{"compound": "ilmenite-type MgGeO3", "method": "PBEsol", "mean linear thermal expansion coefficient at 300 K [10⁻⁶/K]": 7.490, "thermal expansion coefficient across the c axis at 300 K [10⁻⁶/K]": 6.679, "thermal expansion coefficient along the c axis at 300 K [10⁻⁶/K]": 9.113, "mean Grüneisen parameter at 300 K": 1.300, "heat capacity at constant pressure at 300 K [J/(mol K)]": 90.30, "entropy at 298.15 K [J/(mol K)]": 71.20, "measured": "linear thermal expansion coefficient = 7.77 10⁻⁶/K (333 K, X-ray powder diffraction), linear thermal expansion coefficient = 6.84 10⁻⁶/K (in the basal plane, 315 K, X-ray powder diffraction); MgGeO3 (phase not stated): standard entropy = 70.5 J/(mol K) (298 K)"}
{"compound": "bromargyrite (AgBr)", "system": "at p = 6 GPa", "method": "PBEsol", "mean linear thermal expansion coefficient at 300 K [10⁻⁶/K]": 14.45, "mean Grüneisen parameter at 300 K": 1.853, "heat capacity at constant pressure at 300 K [J/(mol K)]": 50.00, "entropy at 298.15 K [J/(mol K)]": 94.42, "measured": "AgBr (Fm-3m) at ambient pressure: linear thermal expansion coefficient = 34.1 10⁻⁶/K (295 K, compiled room-temperature measurements), Grüneisen parameter = 2.28 (derived from expansion, compressibility and heat capacity), heat capacity = 52.38 J/(mol K) (298 K); AgBr (bromargyrite, Fm-3m) at ambient pressure: standard entropy = 107.1 J/(mol K) (298 K)"}
{"compound": "Al2CuPt", "space_group": "No. 187", "method": "PBEsol", "entropy at 298.15 K [J/(mol K)]": 133.92}
{"compound": "corundum-type Ga2O3", "system": "at p = 12 GPa", "method": "PBEsol", "lowest optical phonon at the zone centre (negative if imaginary) [cm⁻¹]": 166.0, "mean linear thermal expansion coefficient at 300 K [10⁻⁶/K]": 5.045, "mean Grüneisen parameter at 300 K": 1.255, "heat capacity at constant pressure at 300 K [J/(mol K)]": 91.10, "entropy at 298.15 K [J/(mol K)]": 78.10, "measured": "Ga2O3 (R-3c) at ambient pressure: linear thermal expansion coefficient = 9.347 10⁻⁶/K (along c, 273 K, constant); Ga2O3 (β, C2/m) at ambient pressure: heat capacity = 22 cal/(mol K) (298 K), standard entropy = 20.31 cal/(mol K) (298 K)"}